Calculated properties

r²SCAN run on YGa3(BO3)3(OH)3 (R3) finished: cell volume per atom = 8.9 Å³ per atom
HSE06 run on ZrTiCu4In2 (P4/mmm) finished: lowest zone-centre optic mode frequency (negative when imaginary) = 64.91 cm⁻¹
r2SCAN with HSE06 band edges run on Bi2MgO6 (P42/mnm), interstitial Mg, in equilibrium with the phases into which the crystal would decompose (remark: further charges may be stable) finished: E_form at the VBM (q = +2) = -2.11 eV, E_form at the VBM (q = +1) = -1.12 eV, E_form at the VBM (q = 0) = -0.09 eV
r2SCAN+rVV10 run on K3Sn2Br7 (I4/mmm) finished: electron band mass = 0.26 m0
PBEsol run on Ta3Cr2 (I4/mmm), +1.2% equibiaxial strain in (001) finished: cell volume per atom = 15.2 Å³ per atom
PBEsol run on AuAg4 (R-3m), (10-11) slab, 9.9 Å thick film finished: N(E) within ~0.2 eV of EF = 0.259 states/eV per atom
r2SCAN+rVV10 run on KNa2LiBr4 (Cmcm) finished: m*_DOS (electrons) = 0.36 m0, 300 K effective density of conduction-band states NC = 5.4e+18 per cm³, energy of the next conduction band above the lowest one = 0.89 eV, hole effective mass = 3.6 m0, hole DOS effective mass = 3.4 m0, 300 K effective density of valence-band states NV = 1.6e+20 per cm³
r²SCAN run on CoNi4Ru (C2/m) finished: logarithmic volume derivative of the magnetic moment = 1.01, bulk modulus −V(∂P/∂V) = 221 GPa
HSE06 with spin–orbit coupling run on K2Pt(CN)6 (P-31m), conduction-band electrons (remark: The electrons are so heavy that they may hop rather than move in bands, which the calculation assumes) finished: S at carrier concentration 1e+18 cm⁻³ and T = 300 K = -758 uV/K, S at carrier concentration 1e+19 cm⁻³ and T = 300 K = -559 uV/K, S at carrier concentration 1e+20 cm⁻³ and T = 300 K = -361 uV/K, S at carrier concentration 1e+21 cm⁻³ and T = 300 K = -162 uV/K
r²SCAN run on NbNiAl (Imma) finished: Nb 4d partial density of states at the Fermi level per eV per Nb atom = 0.86, Ni 3d partial density of states at the Fermi level per eV per Ni atom = 0.46, Al 3p partial density of states at the Fermi level per eV per Al atom = 0.14
r²SCAN run on CaPd4ZnSb2 (R-3m) finished: CIE 1976 lightness = 78, colour parameter a* = -1, yellowness (b*) = 10, chroma C* = 10
r2SCAN shifted to the HSE06 gap with spin–orbit coupling run on K4TlCl5 (Immm) finished: direct absorption onset at α = 1 μm⁻¹ = 4.42 eV, calculated absorption onset relative to the band gap = 0.08 eV, direct absorption onset at α = 10 μm⁻¹ = 4.42 eV, α_direct at λ = 589 nm = 0.00 per μm, ideal solar conversion efficiency of a 0.5 micron thick PV cell without phonon-assisted absorption = 0.0 %
r²SCAN run on ScVO4 (Cmcm), (112) slab, outermost layer O, subsurface O, O and VO finished: surface formation energy = 0.72 J m⁻²
r²SCAN run on AgAuZn2 (Fm-3m) finished: density of states at the Fermi level = 0.23 per eV per atom
r²SCAN run on Sr2NiPdN (P4/mmm) finished: width of the hyperbolic region = 0.81 eV, average interband contribution to Im(ε) in the 800–2500 nm range = 9.9
PBEsol run on Y2Ga2AlN5 (R3m) finished: cell volume per atom = 13.7 Å³ per atom
r²SCAN run on Ta2Nb5Al (I4/mmm) finished: average Bader charge of Ta = -0.11 e, average Bader charge of Nb = 0.09 e, average Bader charge of Al = -0.21 e
r²SCAN run on Ca3Ta2O8 (C2/c) finished: valence-band separation Ev1 − Ev2 = 0.18 eV
r²SCAN run on Hf3CuSi3 (C2/m) finished: unscreened Drude plasma frequency ħω_p = 3.10 eV, lowest of the three principal unscreened plasma energies = 2.81 eV, lowest-energy plasmon = 18.73 eV, fraction of incident sunlight absorbed by an opaque specimen = 47 %, light transmittance τv of a 10 nm layer = 24 %, width of the hyperbolic region = 0.00 eV
r²SCAN run on SmAuIn (P-62m) finished: cell volume per atom = 23.6 Å³ per atom [measured: volume = 23.16 Å³/atom (diffraction)]
r2SCAN shifted to the HSE06 gap run on SrSc2S4 (Cmcm) finished: calculated absorption onset relative to the band gap = 0.62 eV, direct absorption onset at α = 10 μm⁻¹ = 3.42 eV, α_direct at λ = 589 nm = 0.00 per μm, ideal solar conversion efficiency of a 0.5 micron thick PV cell without phonon-assisted absorption = 9.6 %
r²SCAN run on CoNi2, (001) film, about 10 Å thick, with Si for the outermost Ni (remark: doubtful) finished: work function = 4.64 eV
r2SCAN+rVV10 run on CsRbPtSe2 (Imm2) finished: conduction-band effective mass along a = 0.47 m0, electron m* (∥ b) = 0.80 m0, electron effective mass along the c axis = 5.3 m0
PET-OMat-S (machine-learned potential) run on Zr2Ir3Ga2 (R-3m) finished: lowest zone-centre optic mode frequency (negative when imaginary) = 64.54 cm⁻¹
HSE06 run on ScPdNi4 (F-43m), Zr substituting for Sc, 1 in 4 finished: N(E) within ~0.4 eV of EF = 0.644 states/eV per atom
r²SCAN run on NiPtGa6 (C2/m) finished: plasma energy ħω_p = 6.13 eV, √⟨v_F²⟩ = 8.54 ×10⁵ m/s, resistivity–mean free path product (ρλ) = 11.7 ×10⁻¹⁶ Ω m², minimum plasma frequency = 5.72 eV, maximum Drude plasma frequency = 6.54 eV, ρ0λ along the best axis = 10.3 ×10⁻¹⁶ Ω m²
r²SCAN run on KH2Cl3 (C2/c) finished: dNN(H–Cl) = 1.37 angstrom, dNN(K–Cl) = 3.12 angstrom
r²SCAN run on VRh6Al (P4/mmm) finished: plasma energy ħω_p = 4.65 eV, √⟨v_F²⟩ = 4.04 ×10⁵ m/s, resistivity–mean free path product (ρλ) = 10.1 ×10⁻¹⁶ Ω m², minimum plasma frequency = 4.54 eV, maximum Drude plasma frequency = 4.88 eV, ρ0λ along the best axis = 8.94 ×10⁻¹⁶ Ω m²
r2SCAN+DMFT at 600 K with a fixed double counting run on MnFe4Ga (P-3m1), double counting: fixed, bands: r2scan, kelvin: 600 finished: minimum of the magnetic-ion character at the VBM and at the CBM (DMFT, 0 if gapless or if the gap is set by a wide band) = 0.00 %, average long-lived magnetic moment of the Mn atoms from DMFT = 2.17 μB
r2SCAN+rVV10 run on film of tetragonal Nb5Si3(110) on β-FeSi2(201) finished: d_min (film–substrate) = 2.22 angstrom, interface dipole = -0.58 eV
r²SCAN run on CeIrAlH2 (P63/mmc) finished: elastic modulus c11 = 169 GPa, elastic modulus c12 = 119 GPa, elastic modulus c13 = 60.5 GPa, elastic modulus c33 = 106 GPa, elastic modulus c44 = 62.6 GPa
r2SCAN+rVV10 run on RbPbPS4 (P212121) finished: E_f = -0.84 eV per atom